{"formula": "BiIn4Te3", "sg": "Pm-3m", "xc": "r²SCAN+rVV10", "bulk modulus [GPa]": 50}
{"formula": "C16H24Mn2N2O10", "sg": "P-1", "xc": "r²SCAN+rVV10", "bulk modulus [GPa]": 25}
{"formula": "α-MoSi2", "sg": "I4/mmm", "experiment": "bulk modulus = 188.7 GPa (tetragonal, 298 K, sample density 5.966 g/cm3, about 95% dense)", "xc": "r2SCAN", "bulk modulus [GPa]": 220}
{"formula": "Na2Co2(C2O4)3·2H2O", "sg": "P21/c", "xc": "r²SCAN+U+rVV10", "bulk modulus [GPa]": 34}
{"formula": "Mg2CdZn3O6", "sg": "P3m1", "xc": "MACE-MPA-0 (machine-learned potential)", "bulk modulus [GPa]": 157}
{"formula": "La2Ru2Sn2N", "sg": "C2/m", "xc": "r2SCAN", "bulk modulus [GPa]": 91}
{"formula": "C2H5N4O3PZn", "sg": "P21/c", "xc": "r²SCAN+rVV10", "bulk modulus [GPa]": 22}
{"formula": "HfPd5Sb", "sg": "P4/mmm", "xc": "r2SCAN", "bulk modulus [GPa]": 155}
{"formula": "Au2SiTe3", "sg": "Imm2", "xc": "r²SCAN+rVV10", "bulk modulus [GPa]": 60}
{"formula": "Li2HfSe3", "sg": "C2/m", "xc": "r²SCAN+rVV10", "bulk modulus [GPa]": 46}
{"formula": "Cr2SnF8", "sg": "P2/c", "xc": "r2SCAN", "bulk modulus [GPa]": 36}
{"formula": "BeZn2SiAsPSe2", "sg": "Pmm2", "xc": "r2SCAN", "bulk modulus [GPa]": 78}
{"formula": "CH5NTeZn", "sg": "Pbca", "xc": "r²SCAN+rVV10", "bulk modulus [GPa]": 17}
{"formula": "PtB", "sg": "P-1", "xc": "r2SCAN", "bulk modulus [GPa]": 228}
{"formula": "Zr2CAs", "sg": "P63/mmc", "xc": "r²SCAN+rVV10", "bulk modulus [GPa]": 173}
{"formula": "zinc-blende BeS", "sg": "F-43m", "experiment": "bulk modulus = 105 GPa", "xc": "r²SCAN+rVV10", "bulk modulus [GPa]": 99}